Simulation summary

| Crystal | Symmetry | System | Functional | Result | experimental value |
|---|---|---|---|---|---|
| FeGa11Se30 | P1 | - | r2SCAN+rVV10 | largest site-resolved magnetic moment 3.59 μB; magnetisation μ_0M 0.00 T; min(E_non-FM) − E_FM -3 meV per magnetic atom | - |
| La5Cu2Ga3Al15 | I4mm | - | r2SCAN meta-GGA | mean net atomic charge of La from Bader analysis 1.35 e; mean net atomic charge of Cu from Bader analysis -2.14 e; mean net atomic charge of Ga from Bader analysis -2.02 e; mean net atomic charge of Al from Bader analysis 0.24 e | - |
| bixbyite indium oxide | Ia-3, #206 | - | r2SCAN0 | static dielectric constant κ 10 | - |
| LiCu15Zn8Ge8S32 | P-4 | - | r2SCANh | net magnetization 0.0 μB per atom | - |
| tetragonal Cu2ErSi2 | I4/mmm, #139 | - | r2SCAN meta-GGA | Si–Si nearest-neighbor distance 2.33 angstrom; nearest-neighbour Cu–Si distance 2.36 angstrom; nearest-neighbour Er–Si distance 3.01 angstrom | - |
| tetragonal Zn3CaS4 | P-42_1m, #113 | - | r2SCAN meta-GGA | density 3.66 g/cm3; energy above the lowest-energy combination of other phases 79 meV atom⁻¹; cohesive energy per atom 3.56 eV atom⁻¹ | - |
| WP2 | Cmc21 | +2% biaxial strain in the (100) plane | r2SCAN meta-GGA | a-axis length 3.145 angstrom; unit-cell parameter b 11.40 angstrom; cell length c 5.090 angstrom; density 8.947 g/cm3; average distance from each atom to its closest neighbor 2.291 angstrom; shortest P–neighbor distance in the first coordination shell 2.187 angstrom | WP2 (Cmc21): a = 3.168, b = 11.165, c = 4.975 Å (295 K, X-ray diffraction, on the paper's own axes); unstrained WP2 (MoP2 type, Cmc21): density = 9.17 g/cm³ |
| K2SrCu(NO2)6 | Fmmm | (010) surface, ending in 2 O over SrCuN4O4, from the bulk band edges | HSE06 hybrid DFT | surface electron affinity 3.8 eV | - |